Simulation summary

Compound; Symmetry; System; Method; Remark; Result; experiment
HfVSe₄; P-3m1, #164; -; rMS-RPBEl; -; "near-Fermi-level density of states (DOS, window half-width ≈ 0.4 eV) 0.396 states/eV per atom; degree of spin polarisation around E_F 69.05 %; largest on-site spin moment 1.496 Bohr magnetons"; -
molybdenum trioxide; Pna2₁, #33; -; GW (G0W0@r2SCAN); -; "computed direct gap E_g^dir 3.44 eV; quasiparticle weight at the valence band maximum 0.72; spectral weight of the quasiparticle peak at the CBM 0.77; computed E_g^SOC 3.37 eV; computed E_g^dir (with SOC) 3.41 eV"; "MoO3 (Pnma): band gap 2.9 eV (direct); MoO3 (orthorhombic alpha-MoO3, Pnma): smallest direct gap 3.2 eV (nanostructure, diffuse reflectance spectroscopy)"
ZrVCo; Imma, #74; -; r²SCAN; -; "interband ε_2 at 0.5 eV 60; interband ε_2 at 0.75 eV 49; interband ε_2 at 1 eV 51; interband ε_2 at 1.25 eV 44; interband ε_2 at 1.5 eV 41; interband ε_2 at 2 eV 30"; -
C₁₄H₁₂CuN₆NiO₂; C2/c, #15; -; r2SCAN+rVV10; -; on-site magnetic moment m_Cu 0.69 Bohr magnetons; -
SnRuS(001); P2₁/c, #14; terminated by Sn over S; r²SCAN; -; work function φ 4.57 eV; -
K₂ZnSnO₄; I-4, #82; -; HSE06; -; "computed direct gap E_g^dir 3.47 eV; computed E_g^SOC 3.47 eV; computed E_g^dir (with SOC) 3.47 eV"; -
Zr₅CoZn₄; P4/mmm, #123; -; r²SCAN; -; net spin moment 0.14 Bohr magnetons per atom; -
HfZr3Sb2P2; P3m1; (11-20) surface, 9.5 Å film; r²SCAN; -; computed VBM–CBM gap 0.00 eV; -
FeSnOS; P4/nmm, #129; -; r²SCAN; -; density of states at the Fermi energy including spin-orbit interaction 0.24 per eV per atom; -
PuCoAl; Amm2; (010) surface, ending in Pu over Co; r²SCAN; -; work function φ 2.97 eV; -
Fe6Ni5Zn; Cmmm; -; r²SCAN; -; "magnetization 1.73 T; P(E_F) -58 %"; -
Pd6Ga8Al; R-3; -; PBEsol; -; lowest optical-branch frequency at the BZ center (negative for an imaginary mode) 72.22 cm^-1; -
SrRu₂O₆(10-11); P-31m, #162; slab thickness = 6.8 Å; PBEsol; -; valence band maximum below the vacuum level 4.67 eV; -
KVO₂(IO₃)₂; P2₁/c, #14; -; r²SCAN; -; "average atomic basin volume of potassium from Bader analysis 20.8 Å3; average atomic basin volume of vanadium from Bader analysis 7.1 Å3; average atomic basin volume of iodine from Bader analysis 16.5 Å3; average atomic basin volume of oxygen from Bader analysis 16.0 Å3"; -
Hf₃Zr₃NbN₈; R-3m, #166; -; r²SCAN; metallic, and in good metals electrons carry most of the heat; "B/G 1.46; longitudinal sound velocity v_L 7.16 km s⁻¹; transverse sound velocity 4.28 km s⁻¹; average acoustic velocity 4.74 km s⁻¹; Θ_D 612 K; minimum lattice thermal conductivity κ_min 1.6 W/(m·K)"; -
Sr₆P₃N; R-3, #148; -; r²SCAN; -; "modulus of elasticity in shear 14 GPa; E 37 GPa"; -
Tl3MnIn3I8; R-3m; -; r2SCAN+U+rVV10; -; magnitude of the Mn spin magnetic moment with spin-orbit coupling 4.66 Bohr magnetons; -
V2GaC; P63/mmc; at 300 K; r²SCAN; -; "cubic anharmonic force as a percentage of the harmonic force at classical thermal displacements 13; four-phonon share of heat-carrying phonon scattering in per cent 7; Wigner coherence term as a percentage of total κ_L 0.00"; -
CaCdI₄; C2/m, #12; neutral antisite I on the Ca sublattice, 36-atom supercell, referenced to the pure elements; HSE06+D3(BJ); doubtful: it includes the strain energy of another functional's geometry; defect formation enthalpy ΔH_f 6.93 eV; -
InAsS3; Cmc21; holes; r2SCAN + spin-orbit coupling; The undoped crystal's own electrons and holes change the coefficient by 10 μV/K or more up to 10¹⁸ per cm³ at 900 K, and the second set's often at heavier doping and lower temperature too. Those values hang on the gap, and on giving electrons and holes the same relaxation time. r2SCAN usually makes a gap too narrow. HSE06 gives these bands a gap of 1.48 eV; maximum power factor divided by relaxation time at room temperature with a Seebeck coefficient magnitude of at least 100 μV/K 16 ×10¹⁰ W/(m K² s); -
La₂CuGaSe₅; Cmc2₁, #36; antisite Ga on the La sublattice, 4a (0, 0.12, 0); r2SCAN+rVV10 with HSE06 band edges; further charges may be stable; "number of unpaired electrons per defect of charge 0 0.00; number of unpaired electrons per defect of charge -1 1; number of unpaired electrons per defect of charge -2 0.00"; -
CuAu-type In₀.₅Ga₀.₅As; -; defect pair of H at an interstitial site and a Si-for-In substitution, alloy with ordered site occupancy; HSE06; -; "binding energy for Fermi level at the valence band maximum (positive means attraction) -0.17 eV; binding energy for Fermi level in the middle of the gap (positive means attraction) -0.17 eV; binding energy for Fermi level at the conduction band minimum (positive means attraction) 0.44 eV; binding energy for neutral defects (positive means attraction) 0.44 eV"; -
Mg₃AuIn; Pm-3m, #221; -; r²SCAN; -; "reflection dip wavelength λ_dip 470 nm; dip reflectivity R_dip 71 %"; -
C₁₄H₁₂CdN₈S₂; C2/c, #15; -; r2SCAN+rVV10; -; bulk modulus 16 GPa; -
CsCd(SCN)₃; P2₁/c, #14; -; r²SCAN; -; "modulus of elasticity in shear 6.6 GPa; E 16.6 GPa; Poisson's coefficient ν 0.27; mass per unit volume 2.81 g/cc; bulk modulus 11.2 GPa; elastic anisotropy index Aᵁ 1.6"; -
amorphous Al39Si31Hf21Zr9 oxide; -; -; r2SCAN+rVV10; a learned potential made the glass; "harmonic specific heat at 100 K 0.174 J g⁻¹ K⁻¹; harmonic specific heat at 150 K 0.278 J g⁻¹ K⁻¹; harmonic specific heat at 200 K 0.366 J g⁻¹ K⁻¹; harmonic specific heat at 250 K 0.438 J g⁻¹ K⁻¹; harmonic specific heat at room temperature 0.494 J g⁻¹ K⁻¹; harmonic specific heat at 400 K 0.573 J g⁻¹ K⁻¹"; -
manganese(II) arsenate; P2₁/c, #14; -; r2SCAN+U; -; net spin moment 0.00 Bohr magnetons per atom; -
Y6Si2Te3S; C2/m; -; r2SCAN+rVV10; -; "interband ε_2 at 3 eV 7.3; interband ε_2 at 5 eV 8.9"; -
BaV(PO4)2; C2/m; -; r2SCAN+U; -; "modulus of elasticity in shear 47 GPa; E 114 GPa"; -
Ti₄InC₃; P6₃/mmc, #194; -; r²SCAN; -; "interband ε_2 at 3 eV 18; interband ε_2 at 5 eV 12"; -
cubic LaZn(100)/cubic GeTe(100); -; -; r2SCAN+rVV10; this method failed a lab check: work of separation; separation work 1.80 J m⁻²; -
cesium lithium tungstate; Cc, #9; -; HSE06; -; "computed direct gap E_g^dir 6.27 eV; computed E_g^SOC 6.27 eV; computed E_g^dir (with SOC) 6.27 eV"; -